DFT results

[r²SCAN] Ti2VGe6 (C222): energy above hull (E_hull) = 95 meV atom⁻¹, cohesive energy per atom = 4.45 eV atom⁻¹, electronic density of states at the Fermi level N(EF) = 0.37 per eV per atom, bare linear specific-heat coefficient γb = 7.74 mJ/(mol K²), volumetric mass density = 7.02 g/cc
[PBEsol+DMFT] Mn3P (Cmcm, no. 63), -0.8% uniaxial strain along [010]: Sommerfeld parameter γ = 55.28 mJ/(mol K²); vs lab value: unstrained Mn3P (I-4): Sommerfeld coefficient = 104 mJ/(mol K²)
[r²SCAN] Sr2Au4Zn3Si (P-4m2, no. 115): energy above hull (E_hull) = 27 meV atom⁻¹, cohesive energy per atom = 3.18 eV atom⁻¹, electronic density of states at the Fermi level N(EF) = 0.31 per eV per atom, bare linear specific-heat coefficient γb = 7.3 mJ/(mol K²), volumetric mass density = 9.44 g/cc, formation energy with SOC = -0.557 eV atom⁻¹
[r2SCAN+U] YCu3V4O12 (C2/m): vibrational entropy at 50 K = 14 J/(mol K), vibrational entropy at 100 K = 74 J/(mol K), vibrational entropy at 200 K = 226 J/(mol K), vibrational entropy at 298 K = 366 J/(mol K), vibrational entropy at 600 K = 670 J/(mol K), vibrational entropy at 1000 K = 916 J/(mol K)
[r2SCAN, quasi-harmonic to first order, at constant pressure, with the electrons' part, if any] Ni3CuGe6 (I4/mmm, no. 139): heat capacity at constant pressure at 300 K (r2SCAN) = 248 J/(mol K)
[PBEsol+DMFT] Ti4SiC2 (Cmcm): Sommerfeld parameter γ = 8.582 mJ/(mol K²)
[PBEsol+DMFT] Y2CoNi3Si4 (P-4m2, no. 115): Sommerfeld parameter γ = 20.26 mJ/(mol K²)
[r2SCAN, harmonic] YAgSb2 (P4/nmm, no. 129): ω_upper/ω_lower of the lowest phonon gap (r2SCAN, 1 if none) = 1, r2SCAN zero-point vibrational energy = 19.8 meV atom⁻¹, r²SCAN-calculated S_vib at 298 K = 173.6 J/(mol K)
[PBEsol+DMFT] ordered W1.5Mo0.5CuCo5 (P4/mmm, no. 123): Sommerfeld parameter γ = 27.736 mJ/(mol K²)
[PBEsol+DMFT] FeCo5 (P-62m, no. 189), (10-10) facet, 7.4 Å film: Sommerfeld parameter γ = 151.92 mJ/(mol K²)
[PBEsol+DMFT] LaNbPO (P4/nmm, no. 129), (100) facet, 6.0 Å film: Sommerfeld parameter γ = 10.308 mJ/(mol K²)
[r2SCAN+rVV10] Rb6MnP4 (P6_3mc, no. 186): energy above hull (E_hull) = 132 meV atom⁻¹, cohesive energy per atom = 2.43 eV atom⁻¹, electronic density of states at the Fermi level N(EF) = 0.85 per eV per atom, bare linear specific-heat coefficient γb = 22.0 mJ/(mol K²), volumetric mass density = 3.10 g/cc
[harmonic phonons (r2SCAN, with PBEsol+U's Born charges)] CrPaO5 (P2_1/c, no. 14): ω_upper/ω_lower of the lowest phonon gap (r2SCAN, 1 if none) = 1.06, r2SCAN zero-point vibrational energy = 68.7 meV atom⁻¹, r²SCAN-calculated S_vib at 298 K = 139.3 J/(mol K), harmonic heat capacity CV at 298 K (r2SCAN) = 132.3 J/(mol K)
[r²SCAN] Rb4NaCd3F12 (Im-3m, no. 229): energy above hull (E_hull) = 0.0 meV atom⁻¹, cohesive energy per atom = 3.53 eV atom⁻¹, electronic density of states at the Fermi level N(EF) = 0.31 per eV per atom, bare linear specific-heat coefficient γb = 14.6 mJ/(mol K²), volumetric mass density = 4.58 g/cc
[r²SCAN] Ca2CoCuN (P4/mmm, no. 123): energy above hull (E_hull) = 138 meV atom⁻¹, cohesive energy per atom = 3.92 eV atom⁻¹, electronic density of states at the Fermi level N(EF) = 0.41 per eV per atom, bare linear specific-heat coefficient γb = 4.85 mJ/(mol K²), volumetric mass density = 4.12 g/cc
[PBEsol+DMFT] Y5CoAg4 (P4/mmm, no. 123): Sommerfeld parameter γ = 31.39 mJ/(mol K²)
[r²SCAN] SrZn6Si2 (P4/mmm, no. 123): energy above hull (E_hull) = 112 meV atom⁻¹, cohesive energy per atom = 2.36 eV atom⁻¹, electronic density of states at the Fermi level N(EF) = 0.20 per eV per atom, bare linear specific-heat coefficient γb = 4.32 mJ/(mol K²), volumetric mass density = 5.86 g/cc
[r²SCAN] SrVHTeO6 (P21/c): heat capacity Cv at 50 K = 40 J/(mol K), heat capacity Cv at 100 K = 89 J/(mol K), heat capacity Cv at 200 K = 146 J/(mol K), heat capacity Cv at 298 K = 177 J/(mol K), heat capacity Cv at 600 K = 218 J/(mol K), heat capacity Cv at 1000 K = 233 J/(mol K)
[PBEsol+DMFT] delta′-niobium nitride (NbN): Sommerfeld parameter γ = 1.042 mJ/(mol K²); vs lab value: NbN (phase not stated): Sommerfeld coefficient = 2.6 mJ/(mol K²) (low-temperature specific heat)
[r²SCAN] Au10In3 with Pd on 6 of 20 Au sites: (V_compound − V_elements)/V_elements = -7.81 %, formation energy relative to the pure elements = -0.2830 eV/atom, energy above the convex hull of competing phases = -0.0131 eV/atom
[r²SCAN] Ba5Ag (C2/m, no. 12): energy above hull (E_hull) = 16 meV atom⁻¹, cohesive energy per atom = 2.25 eV atom⁻¹, electronic density of states at the Fermi level N(EF) = 0.85 per eV per atom, bare linear specific-heat coefficient γb = 12.06 mJ/(mol K²), volumetric mass density = 3.97 g/cc
[r2SCAN+rVV10] Y3C (Immm, no. 71): vibrational entropy at 50 K = 13.2 J/(mol K), vibrational entropy at 100 K = 44.4 J/(mol K), vibrational entropy at 200 K = 94.8 J/(mol K), vibrational entropy at 298 K = 130.0 J/(mol K), vibrational entropy at 600 K = 196.8 J/(mol K), vibrational entropy at 1000 K = 246.8 J/(mol K)
[r²SCAN] Er2Zn17 (R-3m, no. 166): energy above hull (E_hull) = 0.0 meV atom⁻¹, electronic density of states at the Fermi level N(EF) = 0.21 per eV per atom, bare linear specific-heat coefficient γb = 9.3 mJ/(mol K²), volumetric mass density = 8.27 g/cc
[r²SCAN] HfRuTe (F-43m, no. 216): heat capacity Cv at 50 K = 21.3 J/(mol K), heat capacity Cv at 100 K = 49.8 J/(mol K), heat capacity Cv at 200 K = 66.9 J/(mol K), heat capacity Cv at 298 K = 71.1 J/(mol K), heat capacity Cv at 600 K = 73.8 J/(mol K), heat capacity Cv at 1000 K = 74.4 J/(mol K)